| Compound | Space group | System | measured | Functional | Remark | Result |
|---|---|---|---|---|---|---|
| orthorhombic CaCl$_{2}$(100)/rhombohedral InSe(0001) interface | - | - | - | r²SCAN+rVV10 with HSE06 band edges | - | valence band offset E$_{v}$(CaCl$_{2}$) − E$_{v}$(InSe) -3.45 eV; conduction band offset E$_{c}$(CaCl$_{2}$) − E$_{c}$(InSe) 2.48 eV |
| Ni$_{3}$InAs | No. 57 | - | - | r²SCAN | - | ε′(633 nm) -3.4; dielectric loss factor ε″ at 633 nm wavelength 15 |
| Sr$_{2}$Si | No. 194 | - | Sr2Si (Pnma): volume 33.35 Å³/atom (diffraction) | r²SCAN | - | atomic volume 32 Å^3/atom |
| Sr$_{2}$ScAlTe$_{5}$ | No. 36 | - | - | r²SCAN+rVV10 | - | centre of gravity of the occupied Te 5p states with respect to the top of the valence band -1.98 eV |
| Zn$_{2}$GeSiN$_{4}$ | No. 4 | phosphorus dopant on a silicon site | - | r²SCAN with HSE06 band edges | - | (0/+) CTL above the VBM 4.12 eV; (0/+) CTL below the CBM 0.04 eV |
| Ag2NiO3 | P-3m1 | - | - | r²SCAN+U | - | 4d orbital population per Ag atom (occupied states) 9.6; band center ε_4d − E$_{F}$ of occupied Ag states -3.16 eV; 3d orbital population per Ni atom (occupied states) 8.2; band center ε_3d − E$_{F}$ of occupied Ni states -3.25 eV; 2p orbital population per O atom (occupied states) 5.0; band center ε_2p − E$_{F}$ of occupied O states -3.54 eV |
| Fe$_{2}$AsS$_{3}$ | No. 6 | - | - | r²SCAN | - | G-modulus 116 GPa; Young's modulus of elasticity 273 GPa; ν 0.18; crystallographic density D$_{x}$ 5.51 g/cm3; modulus of hydrostatic compression 139 GPa; universal elastic anisotropy index 0.37 |
| Pb$_{4}$SnSTe$_{4}$ | No. 139 | - | - | EV93 | doubtful | ε$_{∞}$ (isotropic average) 22.72; n$_{avg}$ (long-wavelength limit, mean over directions) 4.767 |
| Sn2TeS | P21/m | - | - | r²SCAN | - | atomic volume 29 Å^3/atom |
| AlCrF5 | Immm | - | - | r²SCAN+U | - | DOS effective mass m$_{d}$* of the conduction band 1.4 m₀; CB effective density of states at 300 K 4e+19 cm⁻³; E(next same-spin CB) − E(lowest CB) 3.43 eV; E$_{CBM}$(opposite spin) − E$_{CBM}$ 1.59 eV; hole effective mass m$_{p}$* 4.5 m₀; m*$_{DOS}$,h 9.4 m₀ |
| SrCaTi$_{2}$O$_{6}$ | No. 26 | titanium monovacancy | - | HSE06 | - | (0/2+) CTL above the VBM 1.34 eV; (0/2+) CTL below the CBM 2.54 eV; (4-/0) CTL above the VBM 1.56 eV; (4-/0) CTL below the CBM 2.32 eV |
| Mg$_{2}$AlCr$_{3}$S$_{8}$ | No. 166 | transition: Néel | - | HSE06 fit to orders | - | MFA antiferromagnetic ordering temperature T_N by total-energy mapping with the HSE06 hybrid functional 165 K; HSE06 Weiss constant from a fit to ordered spin states 132 K; spin-wave bandwidth (HSE06, total-energy mapping) 46 meV; magnon speed from a fit to HSE06 energies of magnetic configurations 2.8 km/s |
| Ba$_{2}$AgAl$_{7}$ | No. 115 | - | - | r²SCAN | - | resistivity × MFP, worst axis 41.8 ×10⁻¹⁶ Ω m² |
| Ge$_{2}$AlTaO$_{6}$ | No. 148 | R$\bar{3}$ ordering, 0% unlike pairs | - | MACE-MPA-0 (machine-learned potential) | doubtful: it includes the strain energy of another functional's geometry | formation energy -2.2 eV per atom |
| TaRhPtZn | No. 119 | - | - | RPA@r²SCAN | - | formation energy -0.6 eV per atom |
| LiAlS$_{2}$ | No. 166 | - | - | vdW-DF2 | - | atomic volume 21 Å^3/atom |
| CaBi$_{2}$O$_{6}$ | No. 162 | - | - | r²SCAN+rVV10 | - | total magnetic moment per atom 0.0 Bohr magnetons per atom |
| YAgS$_{2}$ | No. 12 | (100) surface, 13.0 Å thick film | - | HISS+SOC | doubtful: it includes the strain energy of another functional's geometry | surface energy 0.4 J/m^2 |
| a-MgO-In$_{2}$O$_{3}$-SnO$_{2}$-ZnO (molar ratio 32.2:14.9:26.4:26.4) | - | - | - | r²SCAN with HSE06's shift | a learned potential made the glass | n (λ = 633 nm) 2.012 |
| Pt2Ag2Au5 | P-1 | - | - | r²SCAN | - | ε′(633 nm) -9.4; dielectric loss factor ε″ at 633 nm wavelength 15 |
| La$_{8}$SnBi$_{4}$Te$_{3}$ | No. 166 | - | - | r²SCAN+rVV10 | - | partial DOS of La 5d states at E$_{F}$ per eV and La atom 0.46; partial DOS of La 4f states at E$_{F}$ per eV and La atom 0.079; partial DOS of Sn 5s states at E$_{F}$ per eV and Sn atom 0.002; partial DOS of Sn 5p states at E$_{F}$ per eV and Sn atom 0.17; partial DOS of Bi 6s states at E$_{F}$ per eV and Bi atom 0.001; partial DOS of Bi 6p states at E$_{F}$ per eV and Bi atom 0.083 |
| WS2 | P-6m2 | at 1.5 GPa | WS2 (R3m) at ambient pressure: volume 17.74 Å³/atom (diffraction) | LDA+SOC | - | atomic volume 18 Å^3/atom |
| Y2CuAuAl6 | P4mm | - | - | r²SCAN | - | critical temperature for superconductivity with Coulomb parameter μ* = 0.10 0.00 K; critical temperature for superconductivity with Coulomb parameter μ* = 0.16 0.00 K |
| AgAu$_{3}$ZnGa | No. 11 | - | - | r²SCAN | - | imaginary dielectric function ε$_{2}$ (interband only) at 0.5 eV 123; imaginary dielectric function ε$_{2}$ (interband only) at 0.75 eV 77; imaginary dielectric function ε$_{2}$ (interband only) at 1 eV 48; imaginary dielectric function ε$_{2}$ (interband only) at 1.25 eV 35; imaginary dielectric function ε$_{2}$ (interband only) at 1.5 eV 24; imaginary dielectric function ε$_{2}$ (interband only) at 2 eV 15 |